Computed values

Formula  Space group  Case  Method  Remark  Result  experiment
BiInSe3  R3m  at 3 GPa  rVV10  -  calculated bandgap 0.5 eV  BiInSe3 (alloy, R-3m): band gap 0.85 eV (film, optical)
monoclinic MgFeCr4O8  Cm, #8  -  r²SCAN+U  -  number of 3d electrons per iron atom in filled states 6.2; centroid of the occupied Fe 3d PDOS (E_VBM = 0) -3.58 eV; number of 3d electrons per chromium atom in filled states 4.1; centroid of the occupied Cr 3d PDOS (E_VBM = 0) -3.00 eV; number of 2p electrons per oxygen atom in filled states 5.1; centroid of the occupied O 2p PDOS (E_VBM = 0) -4.53 eV  -
rhombohedral CsRbK2ZnP2  R3m, #160  -  LDA  -  elastic Debye temperature θ_D 158.9 K  -
triclinic BaSi7P10  P1, #1  holes  HSE06 with spin–orbit coupling  -  thermoelectric power at 900 K and a carrier density of 1e+18 cm⁻³ 695 μV K⁻¹; thermoelectric power at 900 K and a carrier density of 1e+19 cm⁻³ 504 μV K⁻¹; thermoelectric power at 900 K and a carrier density of 1e+20 cm⁻³ 307 μV K⁻¹; thermoelectric power at 900 K and a carrier density of 1e+21 cm⁻³ 111 μV K⁻¹  -
NaLi6IrO6  C2/m  -  r²SCAN  -  asymptotic Curie temperature 15 K  -
orthorhombic Ba3GaS4Cl  Pnma, #62  -  r²SCAN+rVV10  -  isochoric specific heat capacity (298 K) 0.326 J/(g K)  -
monoclinic Hf4Nb2C3N3  P2/m, #10  neutral hafnium-site vacancy (VHf) (site 1 of 2), 24-atom supercell  HSE06  -  density of states N(E) averaged over approximately E_F ± 0.4 eV 0.222 states/eV per atom  -
α-trilithium borate  -  germanium at the boron position (GeB), in the growth limit that most favours this defect  r²SCAN with HSE06 band edges  further charges may be stable  formation energy (charge 0, Fermi level at VBM) 2.78 eV; formation energy (charge -1, Fermi level at VBM) 6.80 eV  -